Simulation summary

At the HSE06 level, IrV<sub>2</sub>S<sub>4</sub> (No. 12) shows a calculated E<sub>g</sub> (direct) of 0.97 eV.
According to HSE06, Tl<sub>2</sub>SrCdF<sub>6</sub> (No. 51) has a calculated E<sub>g</sub> (direct) of 4.29 eV.
At the r2SCAN+rVV10 level, HgAlICl<sub>4</sub> (No. 12) shows a calculated E<sub>g</sub> (direct) of 2.71 eV and a calculated band gap in the presence of spin-orbit coupling of 2.57 eV.
At the HSE06 level, Lu<sub>2</sub>Te<sub>3</sub> (No. 70) shows a calculated E<sub>g</sub> (direct) of 1.10 eV, a calculated band gap in the presence of spin-orbit coupling of 0.74 eV and a calculated lowest direct bandgap including spin-orbit interaction of 0.74 eV.
At the HSE06 level, BaCuScS<sub>3</sub> (No. 63) shows a calculated E<sub>g</sub> (direct) of 1.99 eV. As measured, it has an optical gap of 2.06 eV (at an unstated temperature, by diffuse reflectance, on a powder).
According to HSE06, CaAgCu2Co2Ge2O12 (Pnnn) has a calculated E<sub>g</sub> (direct) of 1.49 eV.
At the HSE06 level, Cs<sub>2</sub>MnSe<sub>3</sub> (No. 63) shows a calculated E<sub>g</sub> (direct) of 0.09 eV.
At the HSE06+D3 level, AgBiTeSe (No. 160) shows a calculated E<sub>g</sub> (direct) of 1.48 eV and a ρ<sub>calc</sub> of 8.53 g cm⁻³.